Simulation summary

BaSr3Pd (space group I4mm)
functional: HSE03
bulk modulus: 14 GPa

BiCuOSe (space group P4/nmm)
functional: revTPSS
bulk modulus: 88 GPa
experiment: bulk modulus = 83 GPa (powder, synchrotron XRD in diamond anvil cell)

NaCl-type UBi
functional: DFT (r2SCAN)
remark: doubtful
bulk modulus: 52 GPa

Hf3MoRu2 (space group P4/mmm)
functional: DFT (r2SCAN)
bulk modulus: 194 GPa

MnGe3Br8 (space group R-3m)
functional: r2SCAN+U+rVV10
bulk modulus: 20 GPa

Y5AlSe4 (space group I4/m)
functional: DFT (r2SCAN)
bulk modulus: 72 GPa

CoNi (space group R-3m)
functional: DFT (r2SCAN)
bulk modulus: 224 GPa

Cs3(SeH)Se (space group P21/c)
functional: r2SCAN+rVV10
bulk modulus: 11 GPa